We ran r²SCAN+D3 on Bi6Cu3S10I in Pnma and found that its formation enthalpy is -0.40 eV per atom.
Experimentally, GaN (P63mc) has a formation enthalpy of -130 kJ/mol (a quantity whose measured values have been debated). We ran DFT (PBEsol) on rock-salt GaN in Fm-3m and found that its formation enthalpy is -0.18 eV per atom.
We ran PET-MAD-S 1.6 (machine-learned potential) on RbClF2 in R-3m and found that its formation enthalpy is -1.81 eV per atom.
We ran r2SCAN meta-GGA on BaRh2Ge4S6 in Pbca and found that its formation enthalpy is -0.88 eV per atom.
We ran PET-OMat-S (machine-learned potential) on CuInSeS in C2 (50% unlike-species pairs, P1 ordering) and found that its formation enthalpy is -0.41 eV per atom.
When SrFeZnGeAs in P4/nmm is calculated with r2SCAN meta-GGA, the formation enthalpy is -0.48 eV per atom.
In experiments on MgTe (wurtzite (B4), P63mc), the formation enthalpy is -208 kJ/mol (298 K). We ran r2SCAN meta-GGA on zinc blende magnesium telluride and found that its formation enthalpy is -1.06 eV per atom.
When Bi2STeCl2 in P3m1 is calculated with optPBE-vdW, the formation enthalpy is -0.74 eV per atom.
We ran r2SCAN meta-GGA on Sc3SbSe2 in C2/c and found that its formation enthalpy is -1.57 eV per atom.
When CCl3F3Sn in C2/m is calculated with rVV10, the formation enthalpy is -1.28 eV per atom.
When HgMgZnS2Se in Pm is calculated with HSE06 hybrid DFT, the formation enthalpy is -0.89 eV per atom.
When Zr8CoNi3Pd4Sn8 in I-4m2 is calculated with r2SCAN meta-GGA, the formation enthalpy is -0.76 eV per atom.
When Sr2ErReO6 in Fm-3m is calculated with r2SCAN meta-GGA, the formation enthalpy is -2.90 eV per atom.
We ran HSE06 hybrid DFT on Sr2Ca3Ir2 in C2/m and found that its formation enthalpy is -0.19 eV per atom.
We ran r2SCAN meta-GGA on ScPt6Cd in P4/mmm and found that its formation enthalpy is -0.70 eV per atom.
We ran rSCAN on Al4P2AsSb in Pmm2 (remark: doubtful: it includes the strain energy of another functional's geometry) and found that its formation enthalpy is -0.57 eV per atom.
We ran r2SCAN meta-GGA on Na2CuAuF8 in P-1 and found that its formation enthalpy is -2.00 eV per atom.
When Mg3Pd12Sb in P4/mmm is calculated with r2SCAN meta-GGA, the formation enthalpy is -0.45 eV per atom.
We ran PET-OMat-S (machine-learned potential) on ZrNi2Sb in P63/mmc and found that its formation enthalpy is -0.57 eV per atom.
We ran r2SCAN meta-GGA on Zr2RuRh in P4/mmm and found that its formation enthalpy is -0.76 eV per atom.
Measurements on Li3PO4 (phase not stated) find a formation enthalpy of -2095.8 kJ/mol, or -2.7152 eV/atom (298.15 K). We ran r2SCAN meta-GGA on lithium phosphate in P-43n and found that its formation enthalpy is -2.47 eV per atom.
We ran r²SCAN+rVV10 on Rb2TeSe2 in Imm2 and found that its formation enthalpy is -0.97 eV per atom.
When BaIn6AlGa in P4mm is calculated with DFT (PBEsol), the formation enthalpy is -0.15 eV per atom.
We ran HSE06 hybrid DFT on Sc2GeS4 in Pnma and found that its formation enthalpy is -1.54 eV per atom.
When In3Ga2SbAs4 in Cm is calculated with PET-OMAD-S (machine-learned potential), the formation enthalpy is -0.19 eV per atom.
When Zr4PtCu in Cmmm is calculated with r2SCAN meta-GGA, the formation enthalpy is -0.45 eV per atom.
We ran HSE06 hybrid DFT on ordered W0.5Mo0.5Al in Cmmm (remark: doubtful: it includes the strain energy of another functional's geometry) and found that its formation enthalpy is 0.03 eV per atom.
We ran r2SCAN meta-GGA on Pt2Cu5 in C2/m and found that its formation enthalpy is -0.13 eV per atom.
We ran DFT-LDA on ScHfAl4 in F-43m (remark: doubtful: it includes the strain energy of another functional's geometry) and found that its formation enthalpy is -0.48 eV per atom.
We ran r²SCAN+U on SrFe2O(BO3)2 in R32 and found that its formation enthalpy is -2.40 eV per atom.
When Ti2MnNi3Sb3 in Imm2 is calculated with r2SCAN meta-GGA, the formation enthalpy is -0.55 eV per atom.
We ran r2SCAN meta-GGA on SrMg2PtGa in I4mm and found that its formation enthalpy is -0.61 eV per atom.